α-silver vanadium trioxide; r2SCAN meta-GGA (remark: without LO-TO splitting); highest-frequency Γ mode without LO–TO splitting 911 cm-1; vs observed: highest zone-centre phonon = 930 cm⁻¹ (powder, ATR-FTIR)
K3Li2HgF8 (P-3m1); r2SCAN meta-GGA; volume magnetization μ_0M 0.053 T; DOS spin polarization at E_F -100 %
amorphous 39.9Al2O3–51.7ZnO–8.4SiO2 (mol%); r²SCAN+rVV10 (remark: a learned potential made the glass); harmonic specific heat at 100 K 0.238 J/g·K; harmonic specific heat at 150 K 0.371 J/g·K; harmonic specific heat at 200 K 0.483 J/g·K; harmonic specific heat at 250 K 0.572 J/g·K; harmonic specific heat at 300 K 0.642 J/g·K; harmonic specific heat at 400 K 0.737 J/g·K
CaPd3B (calcium palladium boride) (P4mm, tetragonal); r2SCAN meta-GGA; volume per atom 15.6 Å3/atom
Ca-Co-Cu compound Ca2Co3Cu (R-3m, rhombohedral), using the Ca2Co3Au cell parameters; r2SCAN meta-GGA; electronic DOS in a window of about ±0.2 eV centered on the Fermi energy 0.583 states/eV per atom; spin polarisation in the vicinity of the Fermi level -44.51 %; highest spin moment of any atom 1.693 μB
AlVO4-type aluminium orthophosphate; r2SCAN meta-GGA; bulk modulus 144 GPa; vs observed: AlPO4 (berlinite, P3121): bulk modulus = 29.3 GPa (single crystal, 298 K, adiabatic)
Sr2CaZn2Ge2 (strontium calcium zinc germanide) (R-3m, rhombohedral); r²SCAN+rVV10; absorptive part of the interband relative permittivity at 0.5 eV 23; absorptive part of the interband relative permittivity at 0.75 eV 18; absorptive part of the interband relative permittivity at 1 eV 14; absorptive part of the interband relative permittivity at 1.25 eV 14; absorptive part of the interband relative permittivity at 1.5 eV 13; absorptive part of the interband relative permittivity at 2 eV 13
BiVO4 (C2); r²SCAN shifted to the HSE06 gap + spin-orbit coupling; direct optical absorption onset E_onset at 1 μm⁻¹ 4.16 eV; calculated absorption onset relative to the band gap 0.18 eV; direct optical absorption onset E_onset at 10 μm⁻¹ 4.57 eV; α at 589 nm (direct transitions only) 0.00 per μm; ideal solar cell efficiency for a 0.5 μm thick absorber with direct absorption only 0.0 %
BaMgGa2 (P21/m); r2SCAN meta-GGA; Re ε_r at 633 nm wavelength 2.0; imaginary permittivity ε″ at 633 nm 17
RbScGaF7 (Immm); DFT (PBEsol); E_f -3.21 eV/atom
FePt2Zn (I4/mmm); r²SCAN + spin-orbit coupling; magnetocrystalline anisotropy coefficient -13.1 MJ/m³; MAE -4.6 meV per magnetic atom; spin magnetization μ₀M 0.82 T
C9H21Bi (Pc); HSE06 hybrid DFT; calculated energy band gap 4.70 eV